Computed values

ordered Mg0.25Hg0.25Cd0.5Te [No. 5]; r2SCAN; electronic contribution to the dielectric constant 8.70
Hf2PoO6 [P-31m]; r2SCAN; electronic contribution to the dielectric constant 5.39; frequency of the softest optical mode at the Brillouin-zone center 70 cm^-1; maximum phonon frequency ω_max at Γ (with NAC) 684 cm^-1; wavenumber span over which the real part of the dielectric function ε_1 is negative, within 30 to 330 cm⁻¹ 65 cm^-1; wavenumber of the lowest infrared-active vibration 100 cm^-1
KBOF2 [No. 14]; r2SCAN; electronic contribution to the dielectric constant 2.03
Ba2ZrSe4 [No. 138]; r2SCAN; electronic contribution to the dielectric constant 7.43
K3Li(SO4)2 [P-3m1]; r2SCAN; electronic contribution to the dielectric constant 2.34; min. optical phonon freq. 46 cm^-1; maximum phonon frequency ω_max at Γ (with NAC) 1238 cm^-1
KCdF3 (potassium cadmium fluoride) [No. 127]; r2SCAN; electronic contribution to the dielectric constant 2.24; frequency of the softest optical mode at the Brillouin-zone center 31 cm^-1; maximum phonon frequency ω_max at Γ (with NAC) 474 cm^-1
cubic CaZrF6 [Fm-3m]; r2SCAN; electronic contribution to the dielectric constant 1.90; min. optical phonon freq. 18 cm^-1; maximum phonon frequency ω_max at Γ (with NAC) 629 cm^-1; maximum principal refractive index n_max 1.38; largest principal value of Z*(Zr) 4.49 e
Sr2YBiO6 [Fm-3m]; r2SCAN; electronic contribution to the dielectric constant 4.02; frequency of the softest optical mode at the Brillouin-zone center -191 cm^-1; maximum phonon frequency ω_max at Γ (with NAC) 771 cm^-1
LiSr2CuP2 [No. 59]; r2SCAN; electronic contribution to the dielectric constant 8.54; frequency of the softest optical mode at the Brillouin-zone center 84 cm^-1; maximum phonon frequency ω_max at Γ (with NAC) 459 cm^-1
CuP2 [P21/c]; r2SCAN; electronic contribution to the dielectric constant 14.52; frequency of the softest optical mode at the Brillouin-zone center 88 cm^-1; maximum phonon frequency ω_max at Γ (with NAC) 491 cm^-1; vs lab value: CuP2 (monoclinic, P21/c): electronic permittivity = 10.5 (film, 300 K, spectroscopic ellipsometry)
CsNbB2O6 [Pmn21]; r2SCAN; electronic contribution to the dielectric constant 3.29
Ca(SCN)2 (calcium thiocyanate) [No. 15]; r2SCAN; electronic contribution to the dielectric constant 3.60